Measurements on Sr3NSb (Pm-3m) at ambient pressure find a band gap of 1.15 eV (powder, diffuse reflectance).
Task: estimate the mBJ result for antiperovskite Sr3NSb [Pm-3m, #221] (under 3 GPa).
Answer: theoretical Eg (direct) 0.658 eV

Q: What does DFT-PBE give for Ag3Pd [Pm-3m, #221]?
A: The average DOS within approximately ±0.4 eV of the Fermi level is 0.291 states/eV per atom and the mixing energy relative to Ag and Pd in the Fm-3m structure is -56.77 meV/atom.

Measurements on SiC (P63mc) find a density of 3.22 g/cm³ (6H, ceramic, hot pressed, 92% 6H with minor other polytypes, minimal porosity) and a = 3.081, c = 15.117 Å (6H).
Task: estimate the DFT-PBEsol result for moissanite-6H (carborundum) (relaxed from P63mc polymorph 2).
Answer: ρ_calc 3.223 g/cc, average nearest-neighbor distance 1.885 angstrom, lattice constant a 3.078 angstrom, lattice constant c 15.10 angstrom and shortest Si nearest-neighbor distance 1.884 angstrom

Q: What does DFT-r2SCAN give for MoNi4Be5 [P4/mmm, #123]?
A: The volume per atom is 9.3 Å^3/atom.

Task: estimate the PET-OMAD-S (machine-learned potential) result for ordered Hg0.5Zn0.5S [P3m1, #156].
Answer: volume per atom 22.1 Å^3/atom

Task: estimate the DFT-r2SCAN result for double perovskite LiLa2SbO6.
Answer: ρ_calc 6.48 g/cc, E_hull (compound itself excluded from the hull) -11 meV/atom and cohesive energy 5.77 eV per atom

Task: estimate the VASP (PBEsol with hybrid band edges) result for a crystal of GeO2 with aluminum doping of 10^15.6 per cm³, thermally annealed at 1000 °C following 1000 °C growth at anion share 1 under hydrogen at 10^0 bar (remark: hydrogen from H2 or its compound with the anion, whichever gives it the lower chemical potential).
Answer: acceptor energy level 0.313 eV

Task: estimate the DFT-PBEsol result for Cd2AuSn [F-43m, #216].
Answer: average DOS within approximately ±0.2 eV of the Fermi level 0.494 states/eV per atom and average vF 11.26 10⁵ m/s

Task: estimate the DFT-r2SCAN result for Rb3(N3)Cl2 [C2/m, #12].
Answer: formation enthalpy -1.19 eV per atom

Q: What does MEAM (force field) give for PtCu3 [Pm-3m, #221] (biaxially strained by -0.75% in the (111) plane)?
A: The minimum optical phonon frequency ω_min at the Γ point (imaginary modes negative) is 108.8 cm-1.

Measurements on ZrC (Fm-3m) at ambient pressure find a zone-centre TO phonon of 13 THz (zone-centre optical mode, TO and LO not distinguished).
Task: estimate the DFT-PBEsol result for rocksalt zirconium(IV) carbide (under 2 GPa) (remark: without LO-TO splitting).
Answer: highest-frequency Γ mode without LO–TO splitting 449 cm-1

Q: What does DFT-r2SCAN give for SrBi2 [Cmcm, #63]?
A: The solar absorptance αs (flat surface) is 39 %, the −ε1/ε2 at 633 nm is 0.18, the R at 633 nm is 58 % and the visible light transmission (VLT) at 10 nm film thickness is 32 %.